Measured properties

By experiment, one obtains for HgAs2H2F14 (P-1, Z = 1, 150 K, diffraction) a volume of the conventional unit cell of 253.3 Å³.

Measurements on CaPtO3 (Cmcm, 20 atoms per cell, diffraction) yield a volume of the conventional unit cell of 227.9 Å³.